Calculated properties

TcTaSi (P-62m) by r2SCAN -> states at Fermi level with spin-orbit coupling 0.67 per eV per atom
ordered GaTe₀.₅Se₀.₅ (P4mm) by HSE06 -> lowest optical phonon at the zone centre (negative if imaginary) 52.07 cm⁻¹
AgY₃F₁₀(111) slab (Fm-3m) by r2SCAN -> length of the adsorbed CO's bond 1.125 Å
Ni₄DyAs₂ (P4₂/mnm) by r2SCAN (remark: 4f levels left out) -> calculated band gap 0.00 eV
SnCdCu₂SeTe₃ (Cm), substitutional Co on the Cu site, 1 in every 8 substituted by r2SCAN+rVV10 -> net spin moment of the cell 2.054 μB, largest spin moment on one atom 1.906 μB
Hf2ZnAl3 (P63/mmc) by r2SCAN -> states at Fermi level with spin-orbit coupling 0.45 per eV per atom, cohesive energy with spin-orbit coupling 4.53 eV/atom
Pd₃Fe (I4/mmm) by r2SCAN -> shear modulus 61.6 GPa, Young's modulus 166 GPa, Poisson ratio 0.35, density 10.8 g/cm³, hydrostatic bulk modulus 184 GPa, universal anisotropy index 1.7 [experiment: Pd3Fe (atomically ordered cubic (Cu3Au type), Pm-3m): bulk modulus = 183 GPa (high-pressure powder neutron diffraction)]
Fe₇Ge (I4/mmm) by r2SCAN -> states at the Fermi level 0.50 per eV per atom
Pd₄La₃Si₄(100) slab (Immm), Pd4La3Si4 termination above Pd4La3Si4 by r2SCAN -> outer atoms move out from slab middle (Si) -0.02 Å, outer atoms move out from slab middle (La) -0.16 Å
BiGeTe3 (P21/m) by r2SCAN+rVV10 -> elastic constant (C46) 1.6 GPa
Ag₅Sr(10-10) slab (P6/mmm), half a plane of Ag termination above 2 Ag and, on the other side, half a plane of Ag termination above SrAg by r2SCAN -> mean surface energy 0.87 J/m², mean tensile surface stress averaged over directions 0.5 N/m
ZnAgLaCa (F-43m) by r2SCAN -> volume 25.9 Å³ per atom
chalcopyrite zinc germanium arsenide, Ge-on-Zn antisite defect, at the allowed chemical potentials that minimize its formation energy by r2SCAN with HSE06 band edges -> formation energy with Fermi level in mid gap 1.12 eV
Sr5V6O18 (Cmmm) by r2SCAN -> largest atomic moment 0.63 μB, magnetisation 0.00 T, size of the spin polarisation at Fermi level 0.00 %, lead of parallel spins over the best other order -9 meV per magnetic atom
SrK₂Br₄ (Pbam) by r2SCAN+rVV10 -> volume 35.5 Å³ per atom
WSrON₂ (P1), substitutional C on the O site, site at 0.25 0.75 0.27, multiplicity 1, Wyckoff letter a by r2SCAN with HSE06 band edges -> zero phonon line (hole capture at charge -2) 0.92 eV, relaxation energy (hole capture at charge -2) 0.49 eV, mean phonon energy (hole capture at charge -2) 55 meV, lower bound on the Huang Rhys factor (hole capture at charge -2) 8.9, classical barrier to nonradiative capture (hole capture at charge -2) 0.09 eV
ordered AlP₀.₄As₀.₆(100) slab (C2), thickness t = 8.8 Å by HISS+SOC -> calculated smallest direct gap 1.169 eV
RhScCa₃O₆ (R-3c) by r2SCAN -> highest phonon frequency 681 cm-1, highest longitudinal phonon frequency at gamma 681 cm-1, mean phonon frequency 330 cm-1, Debye temperature of the mean phonon frequency 633 K, widest phonon gap 6 cm-1, zero point energy 61.4 meV/atom
PtCs₂C₂ (P-3m1) by HSE06 -> energy of formation -0.14 eV per atom
InLaSe₂ (Amm2) by r2SCAN with spin–orbit coupling (remark: The undoped crystal's own electrons and holes change the coefficient by 10 μV/K or more up to 10¹⁸ per cm³ at 300 K, up to 10¹⁹ at 600 K and up to 10²⁰ at 900 K, and the second set's often at heavier doping and lower temperature too. Those values hang on the gap, and on giving electrons and holes the same relaxation time. r2SCAN usually makes a gap too narrow. HSE06 gives these bands a gap of 0.32 eV) -> undoped Seebeck coefficient (c, 300 K) 241 μV/K, undoped Seebeck coefficient (c, 600 K) 218 μV/K, undoped Seebeck coefficient (c, 900 K) 203 μV/K
C₉H₇ClN₂S₂ (P2₁) by r2SCAN+rVV10 -> bulk modulus 11 GPa
InNi₂ (Fd-3m) by HSE12s -> calculated band gap 0.00 eV
InZn₂PdSc₄ (R-3m) by r2SCAN -> mean Bader charge (Sc) 1.47 e, mean Bader charge (Pd) -2.12 e, mean Bader charge (Zn) -1.16 e, mean Bader charge (In) -1.45 e
ZrV₃S₅Te₃ (P3m1) by HSE12s -> calculated band gap 0.00 eV